Simulation summary

RuTc(PO4)3 (space group R-3, rhombohedral) by r²SCAN -> formation enthalpy -1.94 eV atom⁻¹
titanium tin carbide MAX phase by r²SCAN -> DOS within ~0.2 eV of EF 0.425 states/eV per atom
OsWO2Cl6 (space group Pc, monoclinic) by r²SCAN+rVV10 -> crystal density 4.83 g cm⁻³, signed distance to the hull of all other phases (positive above) 97 meV per atom, atomization energy per atom 4.20 eV atom⁻¹
CsCl-type LaCd, at 1 GPa by GGA-PBEsol -> mean atomic volume 28.2 Å³ per atom [experiment: LaCd (Pm-3m) at ambient pressure: volume = 29.89 Å³/atom (diffraction)]
Rb3NiS3 (space group C2/m, monoclinic) by r²SCAN -> formation enthalpy -1.00 eV atom⁻¹
LiV2F5 (space group I4_1/amd, tetragonal) by r²SCAN+U -> largest local moment 2.24 μB, saturation magnetic polarisation Js 0.00 T, energy by which FM order is favored over the best competing order -53 meV per magnetic atom
In2SeS (space group P-3m1), sheet, 3 layers by HSE06@PBE -> calculated band gap 1.61 eV
ZrCoAs (space group F-43m, cubic) by LDA -> mean atomic volume 15.6 Å³ per atom
GaAlN2 (space group P4/mmm, tetragonal), at 10 GPa by GGA-PBEsol -> lowest q = 0 optical phonon frequency ν_opt (minus sign if imaginary) 235.8 cm-1, isotropic average of the lattice thermal conductivity tensor at 300 K 39.34 W/m-K, lattice contribution to the thermal conductivity normal to the c axis at 300 K 41.63 W/m-K, c-axis lattice thermal conductivity at 300 K 34.76 W/m-K, Tr(κL)/3 at 300 K with zero isotopic mass variance 39.69 W/m-K
Tb2MnSbO7 (space group Imma, orthorhombic) by r²SCAN+U+rVV10 -> crystal density 7.53 g cm⁻³, signed distance to the hull of all other phases (positive above) 7 meV per atom
Ga32In4N36 containing strontium as an impurity by VASP (HSE06 on PBE+U geometries) -> Et − Ev 0.9869 eV, hole-capture barrier energy 0.171 eV, log₁₀ of the hole capture rate constant -7.92 cm³/s, radiative electron trapping coefficient 0.0610 10⁻¹³ cm³/s
Fr4TlIBr4 (space group Cmcm, orthorhombic) by HSE -> calculated minimum direct band gap 3.78 eV